Calculated properties

* Sr2Cu2In [Cmmm]: DFT (r2SCAN) energy above the convex hull 66 meV/atom, cohesive energy E_c 2.96 eV atom⁻¹, total density of states (TDOS) at E_F 0.62 per eV per atom, unrenormalized Sommerfeld coefficient γ_0 7.35 mJ/(mol K²), theoretical density 5.31 g cm⁻³
* Ca2Pd3Si5 [Ibam]: DFT (r2SCAN) energy above the convex hull 9 meV/atom, cohesive energy E_c 4.66 eV atom⁻¹, total density of states (TDOS) at E_F 0.30 per eV per atom, unrenormalized Sommerfeld coefficient γ_0 7.1 mJ/(mol K²), theoretical density 5.20 g cm⁻³
* FeCo5Ge3 [P63/mcm]: DFT (r2SCAN) energy above the convex hull 145 meV/atom, cohesive energy E_c 4.43 eV atom⁻¹, total density of states (TDOS) at E_F 0.48 per eV per atom, unrenormalized Sommerfeld coefficient γ_0 10.08 mJ/(mol K²), theoretical density 9.01 g cm⁻³
* CaSn3O(PO4)3 [P21/m]: DFT (r2SCAN) energy above the convex hull 132 meV/atom, cohesive energy E_c 5.14 eV atom⁻¹, total density of states (TDOS) at E_F 0.05 per eV per atom, unrenormalized Sommerfeld coefficient γ_0 2.4 mJ/(mol K²), theoretical density 4.13 g cm⁻³, energy of formation including the spin-orbit interaction -2.185 eV atom⁻¹
* Ni3Pt [Imm2]: DFT (r2SCAN) energy above the convex hull 74 meV/atom, cohesive energy E_c 4.93 eV atom⁻¹, total density of states (TDOS) at E_F 1.00 per eV per atom, unrenormalized Sommerfeld coefficient γ_0 9.40 mJ/(mol K²), theoretical density 12.82 g cm⁻³, energy of formation including the spin-orbit interaction -0.016 eV atom⁻¹
* AgCd2AlS4 [I-42m]: DFT (r2SCAN) average atomic volume at 300 K 23.43 Å3/atom, density at 300 K 4.32 g cm⁻³, bulk modulus K_0 in the static approximation 64 GPa, bulk modulus B at 0 K 63 GPa, bulk modulus B at 300 K 63 GPa, isobaric heat capacity at 300 K 180.8 J/(mol K)
* Na3RhO4 [I4/mmm]: PBEsol+DMFT Sommerfeld constant 21.224 mJ/(mol K²)
* ordered Hf0.5Ti0.5O2 [I41/amd]: PET-OMAD-S (machine-learned potential) min. optical phonon freq. at Γ (imag. as negative) 98.20 cm^-1, average linear CTE at 300 K 3.494 ppm/K, overall Grueneisen parameter (T = 300 K) 0.807, constant-pressure heat capacity at 300 K 56.61 J/(mol K), absolute entropy at 298.15 K 60.63 J/(mol K)
* Ca2Ni3PtSi4 [P-4m2]: DFT (r2SCAN) energy above the convex hull 12 meV/atom, cohesive energy E_c 4.98 eV atom⁻¹, total density of states (TDOS) at E_F 0.47 per eV per atom, unrenormalized Sommerfeld coefficient γ_0 11.0 mJ/(mol K²), theoretical density 6.07 g cm⁻³, energy of formation including the spin-orbit interaction -0.729 eV atom⁻¹
* Mn2Ga3 [P-3m1], -3.6% equibiaxial strain in (0001): PBEsol+DMFT Sommerfeld constant 83.55 mJ/(mol K²)
* Sr5Nb4O15 [P-3c1]: DFT (r2SCAN) vibrational entropy S_vib at T = 50 K 41 J/(mol K), vibrational entropy S_vib at T = 100 K 149 J/(mol K), vibrational entropy S_vib at T = 200 K 365 J/(mol K), vibrational entropy S_vib at T = 298 K 540 J/(mol K), vibrational entropy S_vib at T = 600 K 907 J/(mol K), vibrational entropy S_vib at T = 1000 K 1200 J/(mol K) [observed: standard entropy 524.4 J/(mol K) (298 K, literature standard entropy)]
* WFe4Ge [Imma]: DFT (r2SCAN) energy above the convex hull 103 meV/atom, cohesive energy E_c 5.04 eV atom⁻¹, total density of states (TDOS) at E_F 0.50 per eV per atom, unrenormalized Sommerfeld coefficient γ_0 7.02 mJ/(mol K²), theoretical density 10.47 g cm⁻³, energy of formation including the spin-orbit interaction 0.052 eV atom⁻¹